Formula & Symmetry & Case & measured & Theory & Remark & Result \\
\hline
CuMg$_{14}$Sb & P$\bar{6}$m2 & - & - & r²SCAN & - & energy above hull 91 meV/atom; cohesive energy 1.91 eV/atom; states at Fermi level 0.39 per eV per atom; unenhanced Sommerfeld coefficient 14.7 mJ/(mol K²); density 2.53 g/cm³; formation energy with spin-orbit coupling -0.007 eV/atom \\
a-IGTO (Ga:In:Sn = 50:27:23) & - & - & - & r2SCAN+rVV10 & a learned potential made the glass & vibrational entropy at 300 K 2.41 k_B per atom; zero-point energy 67.7 meV/atom \\
CeCsCuS$_{3}$ & Cmcm & - & - & r2SCAN+rVV10 & - & isochoric heat capacity (50 K) 49.8 J/(mol K); isochoric heat capacity (100 K) 94.2 J/(mol K); isochoric heat capacity (200 K) 130.2 J/(mol K); isochoric heat capacity (298 K) 140.4 J/(mol K); isochoric heat capacity (600 K) 147.0 J/(mol K); isochoric heat capacity (1000 K) 148.8 J/(mol K) \\
RuZr$_{3}$ & Pm$\bar{3}$n & - & - & PBEsol+DMFT & doubtful: differences from other cells or methods may come from unequal k-meshes, smearings or other settings & electronic heat capacity coefficient γ 15.744 mJ/(mol K²) \\
Au$_{2}$PdSr$_{4}$ & Cm & - & - & r²SCAN & - & energy above hull 27 meV/atom; cohesive energy 3.24 eV/atom; states at Fermi level 0.56 per eV per atom; unenhanced Sommerfeld coefficient 9.17 mJ/(mol K²); density 6.19 g/cm³; formation energy with spin-orbit coupling -0.648 eV/atom \\
CoFeP$_{2}$ & Pmc2$_{1}$ & - & - & r²SCAN & - & energy above hull 4 meV/atom; cohesive energy 4.52 eV/atom; states at Fermi level 0.17 per eV per atom; unenhanced Sommerfeld coefficient 1.56 mJ/(mol K²); density 6.54 g/cm³ \\
D022 VPt3 & I4/mmm & +1.5% uniaxial strain along [110] & - & PBEsol+DMFT & - & electronic heat capacity coefficient γ 16.272 mJ/(mol K²) \\
VMoNi12InGa & I4mm & - & - & PBEsol+DMFT & - & electronic heat capacity coefficient γ 33.17 mJ/(mol K²) \\
Co3Al & P4/mmm & - & - & r²SCAN & - & energy above hull 16 meV/atom; cohesive energy 4.70 eV/atom; states at Fermi level 0.46 per eV per atom; unenhanced Sommerfeld coefficient 4.32 mJ/(mol K²); density 7.45 g/cm³ \\
IrNi$_{5}$ & P$\bar{6}$2m & - & - & PBEsol+DMFT & - & electronic heat capacity coefficient γ 53.670 mJ/(mol K²) \\
MnPd6Ag5 & Cmmm & - & - & r²SCAN & - & energy above hull 25 meV/atom; cohesive energy 3.66 eV/atom; states at Fermi level 0.34 per eV per atom; unenhanced Sommerfeld coefficient 9.7 mJ/(mol K²); density 10.78 g/cm³ \\
Ni5O8 & R-3m & - & - & r2SCAN+U & - & vibrational entropy (50 K) 6 J/(mol K); vibrational entropy (100 K) 30 J/(mol K); vibrational entropy (200 K) 101 J/(mol K); vibrational entropy (298 K) 178 J/(mol K); vibrational entropy (600 K) 363 J/(mol K); vibrational entropy (1000 K) 519 J/(mol K) \\
CaO$_{8}$Rh$_{4}$ & R$\bar{3}$m & - & - & r²SCAN & - & energy above hull 85 meV/atom; cohesive energy 4.84 eV/atom; states at Fermi level 0.33 per eV per atom; unenhanced Sommerfeld coefficient 10.3 mJ/(mol K²); density 5.63 g/cm³ \\
Ag$_{2}$Pd$_{5}$Sb & I4/mmm & - & - & PBEsol+DMFT & - & electronic heat capacity coefficient γ 7.264 mJ/(mol K²) \\
YIr2AlB & Cmcm & - & - & r²SCAN & - & energy above hull 56 meV/atom; cohesive energy 6.51 eV/atom; states at Fermi level 0.40 per eV per atom; unenhanced Sommerfeld coefficient 4.75 mJ/(mol K²); density 10.47 g/cm³; formation energy with spin-orbit coupling -0.872 eV/atom \\
Al$_{3}$Co$_{3}$Si & R$\bar{3}$m & - & - & r²SCAN & - & isochoric heat capacity (50 K) 16.8 J/(mol K); isochoric heat capacity (100 K) 68.6 J/(mol K); isochoric heat capacity (200 K) 129.5 J/(mol K); isochoric heat capacity (298 K) 151.2 J/(mol K); isochoric heat capacity (600 K) 168.0 J/(mol K); isochoric heat capacity (1000 K) 172.2 J/(mol K) \\
Ge$_{2}$NiSeTe$_{2}$ & I4/mmm & on the lattice of SnGe2SeTe2 & - & PBEsol+DMFT & - & electronic heat capacity coefficient γ 37.434 mJ/(mol K²) \\
O$_{7}$Pt$_{2}$Zn$_{2}$ & Fd$\bar{3}$m & - & - & r²SCAN & - & energy above hull 126 meV/atom; cohesive energy 3.94 eV/atom; states at Fermi level 0.57 per eV per atom; unenhanced Sommerfeld coefficient 14.7 mJ/(mol K²); density 8.86 g/cm³; formation energy with spin-orbit coupling -0.851 eV/atom \\
orthorhombic indium orthovanadate (InVO4) & - & - & - & r²SCAN & - & mean linear thermal expansion coefficient at 300 K 4.759 10⁻⁶/K; mean Grüneisen parameter at 300 K 0.508; heat capacity at constant pressure at 300 K 110.04 J/(mol K); entropy at 298.15 K 114.12 J/(mol K) \\
CoBi3 with In on 2 of 24 Bi sites & - & - & - & r²SCAN & - & volume change on forming from the elements -11.0 %; heat of formation 0.144 eV/atom; energy above competing phases 0.15 eV/atom \\
AuI$_{4}$KO$_{12}$ & P1 & - & - & r²SCAN & - & vibrational entropy (50 K) 61 J/(mol K); vibrational entropy (100 K) 162 J/(mol K); vibrational entropy (200 K) 329 J/(mol K); vibrational entropy (298 K) 457 J/(mol K); vibrational entropy (600 K) 727 J/(mol K); vibrational entropy (1000 K) 947 J/(mol K) \\
BiIn$_{3}$Pd$_{4}$Sr$_{2}$ & P$\bar{4}$m2 & - & - & r²SCAN & - & energy above hull 100 meV/atom; cohesive energy 3.61 eV/atom; states at Fermi level 0.39 per eV per atom; unenhanced Sommerfeld coefficient 9.1 mJ/(mol K²); density 7.97 g/cm³; formation energy with spin-orbit coupling -0.650 eV/atom \\
titanium pyroarsenate (TiAs$_{2}$O$_{7}$) & P2$_{1}$/c & - & - & r²SCAN & - & vibrational entropy (50 K) 13 J/(mol K); vibrational entropy (100 K) 45 J/(mol K); vibrational entropy (200 K) 117 J/(mol K); vibrational entropy (298 K) 180 J/(mol K); vibrational entropy (600 K) 321 J/(mol K); vibrational entropy (1000 K) 440 J/(mol K) \\
Cu2InGaTe4 & I-4 & - & - & r2SCAN+rVV10 & - & isochoric heat capacity (50 K) 85.6 J/(mol K); isochoric heat capacity (100 K) 149.6 J/(mol K); isochoric heat capacity (200 K) 184.0 J/(mol K); isochoric heat capacity (298 K) 192.8 J/(mol K); isochoric heat capacity (600 K) 197.6 J/(mol K); isochoric heat capacity (1000 K) 199.2 J/(mol K) \\
K3Fe2O4 & Fdd2 & - & - & r2SCAN+U & - & vibrational entropy (50 K) 19.8 J/(mol K); vibrational entropy (100 K) 71.1 J/(mol K); vibrational entropy (200 K) 166.5 J/(mol K); vibrational entropy (298 K) 238.5 J/(mol K); vibrational entropy (600 K) 382.5 J/(mol K); vibrational entropy (1000 K) 494.1 J/(mol K) \\
Ni$_{2}$In$_{3}$ with cobalt occupying 4 out of 8 nickel sites and antimony occupying 4 out of 12 indium sites & - & - & - & r²SCAN & it fails the test of stability & volume change on forming from the elements -15.7 %; heat of formation -0.01027 eV/atom; energy above competing phases 0.18 eV/atom \\
CGeTi$_{3}$ & Cmcm & - & - & r²SCAN & - & energy above hull 0.0 meV/atom; cohesive energy 5.97 eV/atom; states at Fermi level 0.61 per eV per atom; unenhanced Sommerfeld coefficient 7.15 mJ/(mol K²); density 5.47 g/cm³ \\
tetragonal perovskite monostrontium ruthenate (SrRuO3) & I4/mcm & at 3 GPa & SrRuO3 (Pnma): Sommerfeld coefficient 30 mJ/(mol K²) (from 1 to 7 K, by relaxation calorimetry, on a polycrystal) & PBEsol+DMFT & - & electronic heat capacity coefficient γ 37.580 mJ/(mol K²) \\
AgZn3Ga & Cmcm & - & - & r²SCAN & - & energy above hull 54 meV/atom; cohesive energy 2.00 eV/atom; states at Fermi level 0.20 per eV per atom; unenhanced Sommerfeld coefficient 2.35 mJ/(mol K²); density 7.92 g/cm³ \\
AuNi$_{4}$ & R$\bar{3}$m & - & - & PBEsol+DMFT & - & electronic heat capacity coefficient γ 133.65 mJ/(mol K²) \\
CsErTe$_{3}$Zn & Cmcm & - & volume 35.01 Å³/atom (153 K, diffraction) & first-order quasi-harmonic phonons in HSE06 (with r2SCAN's k-mesh correction) & - & mean linear thermal expansion at 300 K by HSE06 23.9 10⁻⁶/K; mean Grüneisen parameter at 300 K by HSE06 1.16; thermal pressure coefficient at 300 K by HSE06 1.28 MPa/K; Reuss bulk modulus at 300 K by HSE06 16.4 GPa; heat capacity at constant pressure at 300 K by HSE06 150.6 J/(mol K); volume at 300 K with vibrations by HSE06 37.55 Å³ per atom \\
GaLaY & Pnma & - & - & r²SCAN & - & energy above hull 2 meV/atom; cohesive energy 4.16 eV/atom; states at Fermi level 0.37 per eV per atom; unenhanced Sommerfeld coefficient 2.61 mJ/(mol K²); density 5.66 g/cm³ \\